{"formula": "GeSbS", "sg": "Pnna", "case": "CB electrons", "xc": "HSE06 + SOC", "thermoelectric power (TEP) at 600 K with doping of 1e+18 per cubic centimetre [uV/K]": -635, "thermoelectric power (TEP) at 600 K with doping of 1e+19 per cubic centimetre [uV/K]": -437, "thermoelectric power (TEP) at 600 K with doping of 1e+20 per cubic centimetre [uV/K]": -247, "thermoelectric power (TEP) at 600 K with doping of 1e+21 per cubic centimetre [uV/K]": -88}
{"formula": "Al2CuSc3", "sg": "P4/mmm", "xc": "r²SCAN", "remark": "metallic, and in good metals electrons carry most of the heat", "B/G ratio": 1.73, "longitudinal sound velocity [km/s]": 6.35, "transverse sound velocity [km/s]": 3.63, "mean sound speed [km/s]": 4.03, "Debye temperature T_D [K]": 453, "glass limit of κ_lat [W/(m·K)]": 1.1}
{"formula": "Pa2TlRb3Se6", "sg": "C2/m", "xc": "r2SCAN+rVV10", "average electron effective mass [m_e]": 16.00}
{"formula": "Li3AuS2", "sg": "Ibam", "xc": "r2SCAN + SOC", "valence-band spin-splitting energy [meV]": 0.00, "coefficient α of the SOC-induced valence-band spin splitting [eV Å]": 0.00, "CB spin splitting [meV]": 0.00, "spin-splitting parameter α of the conduction band [eV Å]": 0.00}
{"formula": "Li2Ti6O13", "sg": "C2/m", "case": "C on O's site, site 4i at 0.3 0 0.57, in the growth that favours it most", "xc": "r2SCAN with HSE06 band edges", "remark": "further charges may be stable", "E_f(q = -2, E_F = E_VBM) [eV]": 10.40}
{"formula": "Cr2Ge2STe3", "sg": "R3m", "xc": "optB88-vdW", "electronic DOS in a window of about ±0.2 eV centered on the Fermi energy [states/eV per atom]": 0.315, "spin polarization near the Fermi level [%]": 99.52, "maximum atom-resolved spin moment [μ_B]": 3.654}
{"formula": "ZnAg2TiS4", "sg": "I-4", "xc": "RS-DDH+SOC", "computed minimum direct energy gap [eV]": 2.474}
{"formula": "rock-salt DySb", "xc": "r²SCAN", "ΔH_f [eV/atom]": -1.39}
{"formula": "MgTe", "sg": "F-43m", "xc": "HSEsol", "V/N [Å³ per atom]": 33.2, "observed": "MgTe (P63mc): volume 32.42 Å³/atom (diffraction)"}
{"formula": "α-NbO2", "sg": "I4_1/a", "xc": "GGA-PBE", "elastic modulus C33 [GPa]": 352, "elastic modulus C44 [GPa]": 84.0, "elastic modulus C66 [GPa]": 54.6, "observed": "C33 388 GPa (low-temperature phase (distorted rutile), at low temperature), C44 94 GPa (295 K, ultrasonic velocities), C66 57 GPa (295 K, ultrasonic velocities)"}
{"formula": "SrCu3InSe4", "sg": "Ama2", "case": "on the lattice of SrCu3InS4", "xc": "r²SCAN", "m_h* (harmonic average over directions) [m_e]": 0.531}
{"formula": "Ga3Nb2Zr3", "sg": "P6_3/mcm", "xc": "r²SCAN", "mean Zr Bader volume [Å3]": 17.6, "mean Nb Bader volume [Å3]": 17.2, "mean Ga Bader volume [Å3]": 21.3}
{"formula": "RuCo3La2P4", "sg": "P-4m2", "xc": "r²SCAN", "CIELAB lightness L*": 76, "CIE 1976 a* coordinate": 0.00, "CIELAB b*": 7, "CIELAB chroma": 7}
{"formula": "CuSeO4·5H2O", "sg": "P-1", "xc": "r2SCAN+rVV10", "m_h* at 14° from [10−1] [m_e]": 44}
{"formula": "ordered InSb0.75P0.25", "sg": "P-43m", "case": "(100) slab", "xc": "r2SCAN+rVV10", "surface energy γ [J/m2]": 0.67}
{"formula": "Ca3AuIn3Sn2", "sg": "P-62m", "xc": "r²SCAN", "Drude plasma energy ħΩ_p [eV]": 2.96, "v_F,rms [×10⁵ m/s]": 6.77, "resistivity–mean free path product (ρλ) [×10⁻¹⁶ Ω m²]": 39.4, "plasma frequency along the direction where it is lowest [eV]": 2.83, "largest principal plasma frequency [eV]": 3.19, "resistivity × MFP along the best axis [×10⁻¹⁶ Ω m²]": 32.0}
{"formula": "C11H19N3O6", "sg": "P-1", "xc": "r2SCAN+rVV10", "electron effective mass along an axis tilted 7 degrees from [01−1] [m_e]": 4.1, "effective electron mass at 8° to the a* axis [m_e]": 28}
{"formula": "Mo3K2O10", "sg": "C2/c", "case": "(110) slab", "xc": "r²SCAN", "surface ionisation energy [eV]": 7.35}
{"formula": "SrRuRhGe2", "sg": "I-4m2", "xc": "r²SCAN", "mean net atomic charge of Sr from Bader analysis [e]": 1.41, "mean net atomic charge of Ru from Bader analysis [e]": -0.49, "mean net atomic charge of Rh from Bader analysis [e]": -0.66, "mean net atomic charge of Ge from Bader analysis [e]": -0.13}
{"formula": "RbMgAs3O6", "sg": "R3", "xc": "r2SCAN-L", "V/N [Å³ per atom]": 18.3}
{"formula": "Mg2RuH6", "sg": "Fm-3m", "xc": "r²SCAN", "energy above hull (E_hull) [meV atom⁻¹]": 0.0, "cohesive energy (E_coh) [eV/atom]": 3.04, "density [g/cm^3]": 3.59}
{"formula": "PbLi2Rb3Cl9", "sg": "P-3m1", "xc": "r2SCAN+rVV10 shifted to the HSE06 gap", "computed absorption onset relative to the band gap [eV]": 0.66, "optical absorption edge at 10 μm⁻¹ (direct transitions only) [eV]": 2.76, "589 nm absorption coefficient due to k-conserving transitions [per μm]": 0.31, "theoretical maximum power conversion efficiency of a 0.5 μm thick solar cell from direct absorption [%]": 13.8}
{"formula": "ZnBeGe2As4", "sg": "I-42m", "case": "V_Zn", "xc": "r2SCAN with HSE06 band edges", "number of unpaired electrons in the 0 charge state": 0.00, "number of unpaired electrons in the -1 charge state": 1, "number of unpaired electrons in the -2 charge state": 0.00}
{"formula": "Bi2In3La", "sg": "C2/c", "xc": "r2SCAN+rVV10", "La 5d orbital occupancy per atom": 2.2, "occupied La 5d band centre relative to E_F [eV]": -2.33, "La 4f orbital occupancy per atom": 0.2, "occupied La 4f band centre relative to E_F [eV]": -1.26, "In 5s orbital occupancy per atom": 1.3, "occupied In 5s band centre relative to E_F [eV]": -4.99}
{"formula": "delta-Sb2Te", "case": "+2% (0001) biaxial strain", "xc": "rev-vdW-DF2", "electronic DOS in a window of about ±0.2 eV centered on the Fermi energy [states/eV per atom]": 0.064, "E(ε) − E(0) [meV atom⁻¹]": 5.438, "mean in-plane normal stress in the tension-positive convention [GPa]": 1.382}
{"formula": "Ti6Sb2N", "sg": "P-3m1", "xc": "r²SCAN", "Fermi-level density of states [per eV per atom]": 0.95}
{"formula": "BeGeN2", "sg": "Pna2_1", "xc": "r²SCAN", "remark": "signs depend on the cell's orientation", "r33 (electronic contribution) [pm/V]": -0.49, "r13 (electronic contribution) [pm/V]": 0.34, "r23 (electronic contribution) [pm/V]": 0.33, "r42 (electronic contribution) [pm/V]": 0.31, "r51 (electronic contribution) [pm/V]": 0.33}
{"formula": "ordered Mg0.5Zn0.5Te", "sg": "R3m", "case": "(10-14) slab, outermost layer half a plane of MgZn, subsurface Te, from the bulk band edges", "xc": "HSE", "surface electron affinity (EA) [eV]": 4.02}
{"formula": "GaS", "sg": "R-3m", "xc": "r2SCAN+D3(BJ)-ATM", "computed bandgap [eV]": 2.03, "observed": "GaS (3-layer polytype, R-3m): band gap 2.55 eV (film, room-temperature photoluminescence)"}
{"formula": "Al6B2N2AsP5", "sg": "P1", "xc": "HSE", "remark": "doubtful: it includes the strain energy of another functional's geometry", "energy relative to the composition-weighted average of Al3BNP3 and Al3BNAs3 in their Cm forms [meV atom⁻¹]": -20.41}
{"formula": "Ga2HgSe2", "sg": "R-3m", "xc": "HSE", "unit-cell edge length a [Å]": 3.779, "cell parameter along the c axis [Å]": 36.26, "density [g/cm^3]": 5.531, "avg. NN distance r_NN [Å]": 2.722}
{"formula": "Rh3Mo2V", "sg": "Cmmm", "xc": "r²SCAN", "optical reflectivity R at 450 nm [%]": 67, "optical reflectivity R at 550 nm [%]": 66, "optical reflectivity R at 633 nm [%]": 68, "optical reflectivity R at 650 nm [%]": 68}